First-principles data

With r²SCAN, we obtain for gypsum (CaSO$_4$·2H$_2$O) a r2SCAN-calculated gap in the absence of spin-orbit effects of 6.35 eV.
With r²SCAN, we obtain for Na2PtH8 (space group C2/m) a r2SCAN-calculated gap in the absence of spin-orbit effects of 4.85 eV.
With r²SCAN, we obtain for Rb$_4$V$_6$O$_{24}$Te$_3$ (space group R$\bar{3}$c) a r2SCAN-calculated gap in the absence of spin-orbit effects of 3.07 eV.
Calculations on Bi2GeSe4 (space group R3m) with r²SCAN yield a r2SCAN-calculated gap in the absence of spin-orbit effects of 0.34 eV.
With r²SCAN, we obtain for Y3In5S12 (space group P21/m) a r2SCAN-calculated gap in the absence of spin-orbit effects of 1.97 eV.
With r²SCAN, we obtain for Zr$_2$AtCl$_5$ (space group Amm2) a r2SCAN-calculated gap in the absence of spin-orbit effects of 0.32 eV.
With r²SCAN, we obtain for RbBaInP2 (space group C2/m) a r2SCAN-calculated gap in the absence of spin-orbit effects of 0.70 eV.
With r²SCAN, we obtain for HgRb$_6$Se$_4$ (space group P6$_3$mc) a r2SCAN-calculated gap in the absence of spin-orbit effects of 1.74 eV.
Calculations on C$_8$H$_6$CuN$_3$ (space group P2$_1$/c) with r²SCAN yield a r2SCAN-calculated gap in the absence of spin-orbit effects of 1.44 eV.
Calculations on ordered Ba$_{0.5}$Sr$_{0.5}$H$_2$ (space group P4/mmm) with r²SCAN yield a r2SCAN-calculated gap in the absence of spin-orbit effects of 1.12 eV.
Calculations on SnRb$_2$As$_2$ (space group Ibam) with r²SCAN yield a r2SCAN-calculated gap in the absence of spin-orbit effects of 1.27 eV.
With r²SCAN, we obtain for yttrium oxyborate (space group Cmc2$_1$) a r2SCAN-calculated gap in the absence of spin-orbit effects of 4.97 eV.
With r²SCAN, we obtain for magnesium fluoroborate (space group C2/c) a r2SCAN-calculated gap in the absence of spin-orbit effects of 9.23 eV.
With r²SCAN, we obtain for CeK$_2$Cl$_8$ (space group C2/m) a r2SCAN-calculated gap in the absence of spin-orbit effects of 1.54 eV.
Calculations on monoclinic Berthollet's salt with r²SCAN yield a r2SCAN-calculated gap in the absence of spin-orbit effects of 5.95 eV. As measured, KClO3 (P21/m) has a band gap of 8.0 eV (reflection and photoemission yield spectra).
Calculations on BiAcCs$_2$Se$_4$ (space group P2/m) with r²SCAN yield a r2SCAN-calculated gap in the absence of spin-orbit effects of 1.99 eV.